Simulation summary

orthorhombic Zn₅Au₂Sr (Immm) | DFT-r2SCAN | unscreened plasma energy of free electrons 6.04 eV | least unscreened plasma energy over polarisations 5.47 eV | lowest plasmon 8.29 eV | plasmonic quality −ε1/ε2 at 633 nm 0.94 | sunlight absorbed by an opaque piece 24 % | daylight through a 10 nm film 22 %
AlGa₃N₄(010) [Cm] [wurtzite (11-20)]/CuInS₂(103) [I4̄2d] heterojunction | r2SCAN+rVV10 with HSE06 band edges | valence offset (film less substrate) -1.25 eV | conduction offset (film less substrate) 1.29 eV
TlMgF₃ fluoroperovskite, at a pressure of 8 GPa | DFT-r2SCAN | lowest optical phonon at the zone centre (negative if imaginary) 124.1 cm⁻¹ | mean electronic relative permittivity 3.199 | long-wavelength refractive index (mean over directions) 1.788 | birefringence (extraordinary less ordinary index) 0.000
monoclinic KCs₂Sb₂ (C2/c) | r2SCAN+rVV10 | net moment 0.20 μB/atom
Cu3Au-type InPt₃ (311), t_film = 7.2 Å | HISS | work function 4.97 eV
C8H15B9O2Ru (P21) | r2SCAN+rVV10 shifted to the HSE06 gap | refractive index at long wavelengths 1.90 | electronic permittivity 3.60 | refractive index at 589 nm 1.94 | birefringence at long wavelengths 0.131 | birefringence at 589 nm 0.140 | Abbe number 28
orthorhombic Pd₇Mo (Fmmm), zinc incorporated on the palladium sublattice (Zn_Pd) (next to 2 Mo and 10 Pd), sublattice concentration 1/28 | vdW-DF2 | density of states within about 0.4 eV of the Fermi level 0.964 states/eV per atom
trigonal Ru₂CaBa₃O₉ (P3̄m1) | DFT-r2SCAN | Neel temperature 220 K | mean field temperature 408 K | Curie Weiss temperature -570 K | magnon bandwidth 71 meV | fastest magnon speed 33 km/s | slowest magnon speed 25 km/s
Ba4PdGa4 (P42/nmc) | DFT-r2SCAN | electrons per atom (filled shells, Ba 5p) 5.9 | band centre from the valence band top (filled shells, Ba 5p) -14.13 eV | electrons per atom (filled shells, Pd 4d) 9.4 | band centre from the valence band top (filled shells, Pd 4d) -3.16 eV | electrons per atom (filled shells, Ga 4s) 1.4 | band centre from the valence band top (filled shells, Ga 4s) -5.44 eV
orthorhombic GaNi₂La (Pmmn) | DFT-r2SCAN | energy of formation -0.50 eV/atom
Rb2KAg3Sb2 (R-3m) | DFT-PBEsol | hole mass (harmonic mean over directions) 0.693 m_e
orthorhombic ordered Sn₀.₂₅Si₀.₇₅ (Imm2), -0.8% strain applied along the [001] axis | DFT-r2SCAN | energy relative to the unstrained cell 0.646 meV/atom | uniaxial stress, positive in tension -1.104 GPa
monoclinic NiSrIO₆ (C2) | r2SCAN shifted to the HSE06 gap | refractive index at long wavelengths 1.99 | electronic permittivity 3.95 | refractive index at 589 nm 2.11 | birefringence at long wavelengths 0.259 | birefringence at 589 nm 0.345 | onset of direct absorption at 1 per μm 2.49 eV
rhombohedral AcKSeTe (R3m) | r2SCAN+D3(BJ) | hole mass (harmonic mean over directions) 0.622 m_e
CaO(100) [Fm3̄m]/GaN(112̄0) [P6₃mc] heterojunction | r2SCAN+rVV10 (remark: this method missed its lab check) | valence offset (film less substrate) -0.49 eV | conduction offset (film less substrate) 1.34 eV; vs measured: the interface of GaN with CaO: valence band offset = 1 eV (GaN's edge is the higher, film, XPS), conduction band offset = 2.5 eV (CaO's edge is the higher, film, XPS)
orthorhombic CoVSi (Pnma) | DFT-PBEsol | volume 11.8 Å³/atom; vs measured: volume = 12.23 Å³/atom (293 K, diffraction)
Ag2Cu (P4/mmm) | DFT-r2SCAN | energy of formation 0.09 eV/atom
ScAl₃N₄(010) [Cm] [wurtzite (11-20)]/ZnO(112̄0) [P6₃mc] heterojunction | r2SCAN+rVV10 with HSE06 band edges | valence offset (film less substrate) 0.278 eV | conduction offset (film less substrate) 2.80 eV
rhombohedral Ga₄HgP₄Te (R3m) | AM05 | density of states within about 0.2 eV of the Fermi level 0.054 states/eV per atom
orthorhombic Ga₂AuLa (Cmcm) | DFT-r2SCAN | permittivity at 633 nm (ε1) 0.59 | permittivity at 633 nm (ε2) 29
orthorhombic SnGaFe₂Mn₄ (Pmmm) | DFT-PBEsol | longitudinal speed of sound in a polycrystal 5.301 km/s | transverse speed of sound in a polycrystal 2.637 km/s | elastic Debye temperature 380.2 K
rhombohedral Al₂Zn₃S₆ (R3) | DFT-r2SCAN | mean phonon frequency (Zn) 147 cm-1 | mean phonon frequency (Al) 329 cm-1 | mean phonon frequency (S) 267 cm-1
NdSe(100) [Fm3̄m]/Na₂O(110) [Fm3̄m] junction | r2SCAN+rVV10 (remark: this method failed a lab check: work of separation) | work of separation 1.02 J/m²
orthorhombic IrMo₃Ta₄ (Pmmm) | DFT-HSE06 | elastic Debye temperature 347.2 K